HSE predicts that Na11Zn2O8 (space group Pmm2) has a calculated bandgap energy of 0.5 eV.

GW (G0W0 from r²SCAN) gives monoclinic lithium praseodymium oxide (LiPrO2) (space group P2_1/c, No. 14) (remark: 4f levels left out) a calculated bandgap energy of 5.7 eV.

r²SCAN+D3(BJ) predicts that rhombohedral MoS2 (+2% [1-100] uniaxial strain) has a calculated bandgap energy of 0.8 eV.

HSE predicts that monoclinic Cu2HgSiSeTe3 (space group Cm, No. 8) has a calculated bandgap energy of 0.7 eV.

HSE06+D3(BJ) gives SnTe (space group Cmcm) a calculated bandgap energy of 0.0 eV. As measured, SnTe (NaCl type, Fm-3m) has a band gap of 0.18 eV (at L).

GW (G0W0 from r²SCAN) gives tetragonal SrZrO3 (space group I4/mcm) a calculated bandgap energy of 5.5 eV.

HSE predicts that triclinic gold aluminum telluride (AuAlTe2) (space group P-1, No. 2) has a calculated bandgap energy of 1.7 eV.

r²SCAN+D3(BJ)-ATM gives tetradymite-type Bi2Te2Se (space group R-3m) (+3% uniaxial strain along [1-100], other dimensions held) a calculated bandgap energy of 0.5 eV. As measured, unstrained Bi2Te2Se (R-3m) has a band gap of 0.3 eV.

GGA-PBEsol predicts that rhombohedral ordered In0.625Ga0.375As0.625Sb0.375 (space group R3m, No. 160) has a calculated bandgap energy of 0.0 eV.

r²SCAN+rVV10 gives monoclinic potassium gallium telluride (K3GaTe3) (space group P2_1/c, No. 14) a calculated bandgap energy of 1.8 eV.

r²SCAN predicts that orthorhombic intermetallic Mn3Ni2Be20Al5 (space group Cmc2_1, No. 36) has a calculated bandgap energy of 0.0 eV.

r²SCAN+rVV10 gives monoclinic cesium lanthanum plutonium telluride (Cs3LaPu2Te6) (space group C2/m, No. 12) a calculated bandgap energy of 0.9 eV.

r²SCAN predicts that monoclinic ZnPuF6·3H2O (space group C2/c, No. 15) has a calculated bandgap energy of 1.9 eV.

HSE predicts that L10 PtMn (under biaxial strain of +3% in the (100) plane) has a calculated bandgap energy of 0.0 eV. Experiment gives unstrained PtMn (P4/mmm) a band gap of 0 eV (metallic, no gap).

GGA-PBEsol predicts that cubic intermetallic HfAuIn (space group F-43m, No. 216) has a calculated bandgap energy of 0.4 eV.

HSE predicts that hexagonal NaAs4O6At (space group P6/mmm, No. 191) has a calculated bandgap energy of 3.3 eV.

HSE06@PBE gives monoclinic gallium aluminum nitride (Ga2AlN3) (space group Cm, No. 8) (ordering with Cm symmetry, 44% of pairs unlike) a calculated bandgap energy of 3.9 eV. Measurements on Ga2AlN3 (alloy, P63mc) find a band gap of 4.09 eV (film, photoluminescence peak).

GGA-PBEsol predicts that tetragonal intermetallic Ba2In7Sn (space group P-4m2, No. 115) (at 2 GPa) has a calculated bandgap energy of 0.0 eV.

r²SCAN predicts that tetragonal V2SiO5 (space group I4_1/amd, No. 141) has a calculated bandgap energy of 0.7 eV.

AM05 gives tetragonal intermetallic MgMnCu4Cd2 (space group P4/mmm, No. 123) a calculated bandgap energy of 0.0 eV.

HSE predicts that orthorhombic indium vanadium bromide (InVBr3) (space group Pnma, No. 62) has a calculated bandgap energy of 2.1 eV.

G0W0 from r²SCAN gives wurtz-kesterite Li2ZnSnSe4 (based on the r2SCAN crystal structure) a calculated bandgap energy of 3.1 eV. Experimentally, Li2ZnSnSe4 (Pc) has a band gap of 2.0 eV (monoclinic).

vdW-DF-cx predicts that cubic hafnium platinum carbide (Hf2Pt6C) (space group Fm-3m, No. 225) has a calculated bandgap energy of 0.0 eV.

HSE gives tetragonal francium gold bromide (Fr2AuBr7) (space group I4/mmm, No. 139) a calculated bandgap energy of 1.9 eV.

HSE gives trigonal ZnAlSbTe (space group P3m1, No. 156) a calculated bandgap energy of 1.9 eV.

rVV10 gives trigonal hafnium titanium sulfide (HfTi2S6) (space group P-31m, No. 162) (-1.5% (0001) biaxial strain, out-of-plane dimension fixed) (remark: doubtful: the gap is so narrow that the bands may be crossed or inverted) a calculated bandgap energy of 0.1 eV.

B3LYP gives AlSb (space group F-43m) a calculated bandgap energy of 2.2 eV. As measured, it has a band gap of 1.6 eV (sphalerite, 298 K).

HSE gives orthorhombic intermetallic CaIn2Sn2 (space group Cmcm, No. 63) a calculated bandgap energy of 0.0 eV.

r²SCAN predicts that hexagonal nickel zinc boride (Ni3ZnB) (space group P6_3/mmc, No. 194) has a calculated bandgap energy of 0.0 eV.

HSE gives rhombohedral gallium boride (GaB) (space group R3m, No. 160) a calculated bandgap energy of 0.0 eV.

r²SCAN gives monoclinic scandium niobium oxide (ScNbO4) (space group C2/m, No. 12) (at the lattice parameters of AlNbO4) a calculated bandgap energy of 4.0 eV. Experimentally, unstrained ScNbO4 (monoclinic wolframite-type, P2/c) has a band gap of 4.8 eV (powder, UV-vis diffuse reflectance).

HSE gives monoclinic copper iridium fluoride (CuIrF6) (space group C2/c, No. 15) a calculated bandgap energy of 2.0 eV.